Computed values

Crystal; Space group; System; Method; Theoretical lowest direct band-gap energy E_dir [eV]; observed
TiNiSi; F-43m; -; BLYP; 1.334; -
InP; -; -; GW (G0W0@PBE); 1.184; band gap = 1.34 eV (298 K)
Ga3AlB2N6; Amm2; at 0.5 GPa; vdW-DF-cx; 2.197; -
trigonal SiC; P3m1, No. 156; (0001)-plane biaxial strain: -1.5%; GGA-PBE; 2.128; unstrained SiC (3C, F-43m): smallest direct gap = 6.0 eV (298 K)
rhombohedral Ti2Si3C5; R3m, No. 160; uniaxially strained by +1.6% along [1-100], zero transverse strain; TPSS; 1.062; -
tetragonal YNbO4; I-4m2, No. 119; (100)-plane biaxial strain: +1.2%; GGA-PBE; 2.318; unstrained YNbO4 (monoclinic fergusonite, C2/c): band gap = 4.55 eV (powder, UV-vis diffuse reflectance)
NaCl; -; -; GGA-PBE; 4.908; band gap = 8.5 eV (rock-salt, approximate)
orthorhombic ordered Sn0.5Ge0.5O2; Cmmm, No. 65; uniaxially strained by +1.5% along [100], zero transverse strain; WC; 0.354; -
AlSb; F-43m; +2.25% uniaxial strain along [111]; optB88-vdW; 1.053; unstrained AlSb (zincblende, F-43m): smallest direct gap = 2.3 eV (295 K, critical point E0, electroreflectance)
orthorhombic ordered AlSe0.5S0.5; Pmn21, No. 31; -; HSE06@PBE; 2.576; -
diamond (C); -; (110) slab, 8.8-Å-thick slab passivated with hydrogen; SCC-DFTB+LJ (tight binding); 7.332; bulk C (diamond, Fd-3m): smallest direct gap = 7.3 eV (298 K)
GeSi3; P3m1; -1.5% uniaxial strain along [0001]; HSE06@PBE; 1.178; -
Cd2ZnCl6; P-3m1; -; LDA; 3.526; -
rhombohedral CdAl2GeO6; R3, No. 146; under +0.75% shear between [1-100] and [11-20]; PBE+D3(BJ); 2.594; -
tetragonal LaCuOSe(100) surface; P4/nmm, No. 129; 6.0-Å-thick slab; vdW-DF-C09; 1.280; bulk LaCuOSe (P4/nmm): band gap = 2.8 eV (direct)
CuAu-ordered Ga0.5Al0.5N; -; -; TASK; 4.170; -
trigonal ordered AlP0.5Sb0.5; P3m1, No. 156; external pressure of 1 GPa; HSE06@PBE; 0.927; -
tetragonal YGaN2; P-4m2, No. 115; -; GGA-PBE; 1.666; -
thortveitite-type In2Ge2O7; -; -0.5% axial strain in the [001] direction; HSE06@PBE; 3.777; unstrained In2Ge2O7 (C2/m): band gap = 4.43 eV
antifluorite Li2Se; -; (111)-plane biaxial strain: +2%; PBE0; 4.904; -
cubic Cs2AgSbCl6; -; -; GGA-PBEsol; 2.254; -
CdZn2S2Te; P3m1; -; GGA-PBEsol; 0.221; -
Mg4SiGe; R-3m; (11-20) surface, 4.5 Å film; GGA-PBE; 0.452; -
CsBiF6; R-3; +1% biaxial strain in the (0001) plane; PBE+D3; 2.905; -
rhombohedral KNbO3; R3m, No. 160; -0.8% axial strain in the [11-20] direction; LDA; 3.131; -
β-cristobalite SiO2; I-42d, No. 122; -; HSE03; 7.360; SiO2 (P42/mnm): optical gap = 8.75 eV (single crystal, 290 K, optical absorption threshold)
dolomite CaMgC2O6; R-3; at 3 GPa; HSE06@PBE; 7.754; -
trigonal GaBPSb; P3m1, No. 156; -3% axial strain in the [0001] direction; AM05; 0.693; -
rocksalt BaS; Fm-3m, No. 225; (001)-plane biaxial strain: -1%; GW (G0W0@PBE); 3.641; unstrained BaS (NaCl type, Fm-3m): smallest direct gap = 3.94 eV (single crystal, 2 K, direct gap at X point)
hexagonal K3Sb; P63/mmc, No. 194; -; HSE06@PBE; 1.033; band gap = 1.1 eV (hexagonal, n-type photocathode)
zincblende AlP; -; -; GW (G0W0@PBEsol); 4.107; smallest direct gap = 3.62 eV (experimental value from Madelung's handbook)
wurtzite BeO; P63mc, No. 186; -; GW (G0W0@PBEsol); 10.47; band gap = 10.59 eV (wurtzite)